glassy Ge14Sb5Te81 by r2SCAN+rVV10 (remark: a learned potential made the glass) -> vibrational specific heat (harmonic, T = 100 K) 0.173 kJ/(kg K), vibrational specific heat (harmonic, T = 150 K) 0.190 kJ/(kg K), vibrational specific heat (harmonic, T = 200 K) 0.198 kJ/(kg K), vibrational specific heat (harmonic, T = 250 K) 0.201 kJ/(kg K), vibrational specific heat (harmonic, T = 300 K) 0.203 kJ/(kg K), vibrational specific heat (harmonic, T = 400 K) 0.206 kJ/(kg K)
CaPdAl6 [P4/mmm], -0.8% biaxial strain in the (001) plane by HISS (remark: without LO-TO splitting) -> highest optical phonon frequency at Γ 416 1/cm
W2RuCo5 [Amm2], -1.5% uniaxial strain along [010] by r2SCAN+rVV10 -> computed bandgap energy 0.00 eV
LiMnF4 [P21/c], at 300 K by r2SCAN+U -> median MFP of heat-carrying phonons 6.7 nm, median heat-carrier speed 2.7 km s⁻¹, median heat-carrier lifetime 2.3 ps
V5S8 [C2/m] by v2-sregTM -> electronic density of states near the Fermi level (within about 0.4 eV) 0.605 states/eV per atom, spin polarisation near the Fermi level 15.02 %, largest on-site spin moment 1.578 μB; vs experiment: ordered moment = 1.5 μB (for V, neutron diffraction)
WCo7 [P-6m2] by r2SCAN meta-GGA -> V/N 11.1 Å³ per atom
SrCaSn(PO4)2 [P21/m] by r2SCAN meta-GGA -> formation energy relative to the convex hull 34 meV/atom, cohesive energy of the solid 5.55 eV per atom, volumetric mass density 3.86 g/cm³, formation energy per atom including spin-orbit coupling -2.731 eV per atom
ordered ferroelectric HZO, migration of the copper interstitial, 1+ charge state by r2SCAN meta-GGA (remark: this method missed its lab check) -> [1 0 0] migration barrier 1.08 eV
BaPuF6 [R-3m] by r2SCAN+U -> V/N 26.9 Å³ per atom
(20-1)-oriented Sc2NiGeSi surface [C2/m], terminated by Sc over Si by r2SCAN meta-GGA -> directionally averaged tensile surface stress 0.3 N/m
U2PtC2 [I4/mmm] by r2SCAN meta-GGA -> U 6d orbital occupancy per atom 2.6, U 5f orbital occupancy per atom 2.7, occupied U 5f band center relative to the Fermi level -1.15 eV, Pt 5d orbital occupancy per atom 8.6, occupied Pt 5d band center relative to the Fermi level -4.14 eV, C 2p orbital occupancy per atom 3.0
Ti16C5N3 [R-3m], (10-14) surface by the study of adsorption in HSE06 (starting from r2SCAN's structures) (remark: on one of two sides that nearly tie) -> HSE06 ΔE_ads(N) -4.04 eV
Y2Ni2Pd [Immm] by r2SCAN meta-GGA -> DOS at the Fermi level 0.81 per eV per atom
(103)-oriented Sc2RhAl surface [P4/mmm] by r2SCAN meta-GGA -> work function Φ 3.65 eV
B1 yttrium mononitride by r2SCAN meta-GGA -> temperature coefficient of the valence band edge at 300 K (fixed lattice) -0.05 meV/K, zero-point shift ΔE_VBM without lattice expansion 52 meV, fixed-lattice ΔE_VBM(300 K) 36 meV
TiBiSb [Ima2] by r2SCAN meta-GGA -> total DOS at the Fermi energy calculated with SOC 0.34 per eV per atom
NaAg5F6 [C2/m] by r2SCAN shifted to the HSE06 gap -> computed absorption onset energy minus bandgap 1.15 eV, direct absorption onset at α = 10 μm⁻¹ 3.61 eV, linear absorption coefficient (direct transitions, 589 nm) 0.43 per μm, ideal solar cell efficiency η (thickness L = 0.5 μm, direct absorption) 11.9 %
Ta4Nb3Pt [P4/mmm] by r2SCAN meta-GGA -> ΔH_f -0.25 eV per atom
La3Pd [Cmcm] by r2SCAN meta-GGA -> V/N 32.0 Å³ per atom
rhombohedral lanthanum aluminum oxide [R-3c] by Boltzmann equation in the hybrid HSE06 -> κ_C/(κ_P + κ_C) at 300 K (phonon BTE, HSE06) 8.18 %, lattice thermal conductivity anisotropy ratio κ_max/κ_min at 300 K (BTE, HSE06) 1.33, lowest directional lattice thermal conductivity at 300 K from the Boltzmann transport equation with HSE06 8.06 W/mK, mean relative phonon linewidth at 300 K (BTE, HSE06) 2.17 %, average lattice thermal conductivity at 300 K from the Boltzmann transport equation (HSE06) 8.95 W/mK, average lattice thermal conductivity at 300 K for a grain size of 20 nm (HSE06) 6.1 W/mK; vs experiment: thermal conductivity = 0.32 W/(cm K) (single crystal, substrate at superconducting YBCO bolometer operating temperature)
TiRhPtSn [I-4m2] by r2SCAN meta-GGA -> main component V_zz of the EFG tensor at Ti 1.81 ×10²¹ V/m², EFG asymmetry (Ti) 0.00, absolute value of eQV_zz/h at the titanium nucleus 10.8 MHz, highest-frequency Ti NQR line 2.32 MHz, main component V_zz of the EFG tensor at Rh -1.20 ×10²¹ V/m², EFG asymmetry (Rh) 0.00
CaFe2P2 [I4/mmm] by r2SCAN meta-GGA -> bulk modulus B_0 61 GPa
KTlSe3 [Cmc21] by DFT (PBEsol) -> bulk modulus B_0 23 GPa
Ag2TeS [P1] by r2SCAN meta-GGA -> S 3p orbital occupancy per atom 4.7, occupied S 3p band center relative to the valence band maximum -3.50 eV